DFT results

compound  symmetry  functional  result  lab value
TiAl₃ (titanium trialuminide)  P6₃/mmc  GGA-PBEsol  absolute entropy at 298.15 K 94.36 J/(mol K)  TiAl3 (I4/mmm): standard entropy 92.4 J/(mol K) (powder, 298.15 K, adiabatic calorimetry)
TaSi  P2₁3  PET-MAD, harmonic, at constant volume, on a structure that the potential relaxed and DFT didn't  harmonic phonon heat capacity at 298 K calculated with a machine-learned potential 44.6 J/(mol K)  -
Y4Ir7Si6  Im-3m  r²SCAN  energy above the convex hull 63 meV per atom; cohesion energy 6.64 eV/atom; D(EF) 0.37 per eV per atom; γ_bare 14.8 mJ/(mol K²); theoretical density 11.03 g/cm³; formation energy per atom including spin-orbit coupling -1.076 eV/atom  -
YPd6Ge  P4/mmm  r²SCAN  energy above the convex hull 60 meV per atom; cohesion energy 4.68 eV/atom; D(EF) 0.29 per eV per atom; γ_bare 5.52 mJ/(mol K²); theoretical density 10.38 g/cm³  -
HfZr₃C₄  Pm3̄m  GGA-PBEsol  mean linear expansion coefficient α at 300 K 5.426 ppm/K; mean Gruneisen parameter ⟨γ⟩ (300 K) 1.587; Cp at 300 K 151.52 J/(mol K); absolute entropy at 298.15 K 136.88 J/(mol K)  -
β-dialuminium titanium pentaoxide (Al2TiO5)  Cmcm  a learned potential, harmonic, at constant volume, without any electrons' part, on a structure that the potential relaxed and DFT didn't  harmonic phonon heat capacity at 298 K calculated with a machine-learned potential 132.8 J/(mol K)  heat capacity 130 J/(mol K) (ceramic, 298 K)
Ti₄Co₄Ge₇  I4/mmm  r²SCAN  energy above the convex hull 16 meV per atom; cohesion energy 4.76 eV/atom; D(EF) 0.56 per eV per atom; γ_bare 19.8 mJ/(mol K²); theoretical density 7.55 g/cm³  -
Nb₆CrGa  Pm3̄  r²SCAN  energy above the convex hull 30 meV per atom; cohesion energy 5.72 eV/atom; D(EF) 0.62 per eV per atom; γ_bare 11.68 mJ/(mol K²); theoretical density 8.22 g/cm³  -